First-principles data

r²SCAN+U run on ZnCrF4 (P-1) finished: volume = 12 Å³/atom
a hybrid's calculation of manganese's light (HSE06 ΔSCF on r²SCAN+U's structure, scaled to measurement) run on MgTi4(PO4)6 (R-3) finished: energy of Mn²⁺'s emission = 2.09 eV
r²SCAN+rVV10 run on Y10S19 (P4_2/n) finished: bulk modulus = 91 GPa
HSE06 run on CaGeN (P4/nmm) finished: volume = 16 Å³/atom
r2SCAN run on Ba6SrIr (C2/c) finished: net spin moment (with spin-orbit coupling) = 0.80 μB per formula unit
r²SCAN+rVV10 with HSE06 band edges run on Fm-3m PbS(100) on I-42d CdSnP2(100) finished: valence offset (film less substrate) = 1.27 eV
r²SCAN and r²SCAN+rVV10 run on MgCdSe2 (I-42d) finished: largest Pockels coefficient = 2.70 pm/V, largest n3r = 31.6 pm/V, largest n3r over the permittivity along the field = 3.94 pm/V
MACE-MPA-0 (machine-learned potential) run on GeS2(010) surface (Fdd2), 20.7 Å thin film finished: surface energy = 0.2 J/m2
r2SCAN run on Pd8InGe2 (Immm) finished: resistivity times mean free path along worst axis = 18.0 ×10⁻¹⁶ Ω m²
r2SCAN run on LiClO4 (Pnma) (remark: has imaginary modes; without LO-TO splitting) finished: top optical phonon = 1202 cm-1
r2SCAN run on SrMnRuP2 (I-4m2) finished: volume = 18 Å³/atom
HSE06 run on Ba3Ir(CN)3 (P63/m) finished: calculated band gap = 1.1 eV
r2SCAN run on BaNi6Ga4 (P-6m2) finished: mean Bader charge (Ba) = 1.11 e, mean Bader charge (Ni) = -0.23 e, mean Bader charge (Ga) = 0.07 e
r2SCAN run on SrV2O6 (C2/c) finished: mean phonon frequency (Sr) = 130 cm-1, mean phonon frequency (V) = 405 cm-1, mean phonon frequency (O) = 421 cm-1
r²SCAN+rVV10 run on GeNTe (Cm) finished: elastic constant (C44) = 4.3 GPa, elastic constant (C55) = 2.0 GPa, elastic constant (C66) = 20.4 GPa, elastic constant (C15) = 0.8 GPa, elastic constant (C25) = -0.7 GPa, elastic constant (C35) = 0.3 GPa
r2SCAN run on MnAuAl (P4/mmm) finished: colour CIELAB (L*) = 81, colour CIELAB (a*) = -3, colour CIELAB (b*) = 5, colour CIELAB (C*) = 6
r2SCAN run on Cu4Au5In (P4/mmm) finished: mean Bader charge (Cu) = 0.37 e, mean Bader charge (Au) = -0.44 e, mean Bader charge (In) = 0.72 e
r2SCAN run on CoRh2Te4 (C2/m) finished: electrons per atom (filled shells, Te 5p) = 4.2, band centre from the Fermi level (filled shells, Te 5p) = -3.88 eV
HSE06 run on SrCu2SiS4 (I-42m) (remark: doubtful: it includes the strain energy of another functional's geometry) finished: energy of formation = -1.0 eV/atom
HSE06 run on BaSrTl2I6 (R3), under uniaxial strain of +4.5% in the [0001] direction, other dimensions fixed finished: calculated smallest direct gap = 4.337 eV, median energy of the optical transitions = 6.659 eV
HSE06 run on AlTaBr8 (Cmcm) finished: calculated band gap = 2.9 eV
r²SCAN with spin–orbit coupling run on Li2PdF6 (P4_2/mnm), hole transport (remark: The holes are so heavy that they may hop rather than move in bands, which the calculation assumes) finished: Seebeck coefficient at 600 K (doping 1e+18 per cm³) = 834 μV/K, Seebeck coefficient at 600 K (doping 1e+19 per cm³) = 636 μV/K, Seebeck coefficient at 600 K (doping 1e+20 per cm³) = 437 μV/K, Seebeck coefficient at 600 K (doping 1e+21 per cm³) = 237 μV/K
PBEsol run on γ-MoC, Ru substituting for Mo, 1 in every 18 substituted finished: density of states within about 0.4 eV of the Fermi level = 0.210 states/eV per atom
r²SCAN shifted to the HSE06 gap with spin–orbit coupling run on RaSr2Po3 (P-3m1) finished: refractive index at 589 nm (across c) = 3.13, refractive index at 589 nm (along c) = 3.18
r2SCAN run on Rh5Be7 (Immm) finished: states at the Fermi level per eV per atom of its element (Rh 4d) = 0.32
r2SCAN run on Sc5Ti3N8 (R-3m) (remark: metallic, and in good metals electrons carry most of the heat) finished: electronic thermal conductivity by Wiedemann Franz at 300 K (PBEsol) = 55 W/(m K), bulk over shear modulus = 1.30, longitudinal sound speed = 10.2 km/s, transverse sound speed = 6.29 km/s, mean sound speed = 6.94 km/s, Debye temperature = 942 K, minimum lattice thermal conductivity = 2.6 W/(m K)
r²SCAN with HSE06 band edges run on KTaS5 (P2_1/c), P substituting for S, Wyckoff 4e, x = 0.45, y = 0.08, z = 0.05 finished: unpaired electrons (charge +1) = 0.00, unpaired electrons (charge 0) = 1, unpaired electrons (charge -1) = 0.00
r²SCAN+rVV10 run on HfSe3 on MoO3 (remark: unreliable, as it has next to no gap) finished: binding energy = 12.5 meV/Å², spacing = 3.01 Å
r2SCAN run on V2RuIr (Cmcm) finished: states at the Fermi level per eV per atom of its element (V 3d) = 0.53, states at the Fermi level per eV per atom of its element (Ru 4d) = 0.29, states at the Fermi level per eV per atom of its element (Ir 5d) = 0.22
r²SCAN+rVV10 run on CaMgBi2 (P4/nmm) finished: elastic constant (C11) = 84.8 GPa, elastic constant (C12) = 31.5 GPa, elastic constant (C13) = 14.7 GPa, elastic constant (C33) = 56.0 GPa, elastic constant (C44) = 18.9 GPa, elastic constant (C66) = 31.2 GPa
PBE0 run on monoclinic ZrO2 (P2_1/c), pair made of Cl substituting for O and F substituting for O finished: metastable transition level above valence band (0/-1) = 5.58 eV, metastable transition level above valence band (-1/-2) = 5.54 eV
HSE06 run on chalcopyrite MgSiAs2, Al substituting for Si (remark: further charges may be stable) finished: transition level above valence band (0/-1) = 0.12 eV, transition level below conduction band (0/-1) = 1.69 eV